DFT results

Formula	Space group	Method	Estimated Stokes shift of the Ce³⁺ emission [eV]	Predicted full width at half maximum of each of the two Ce³⁺ emission sub-bands at 300 K [meV]
Al₁₁Sc₈La₁₂BO₄₈	I4̄	an estimate of Ce³⁺'s light (r2SCAN+U ΔSCF and a learned potential's force constants)	0.42	287
LiBaAl3N4	Cm	an estimate of Ce³⁺'s light (PBEsol ΔSCF and a learned potential's force constants)	0.11	145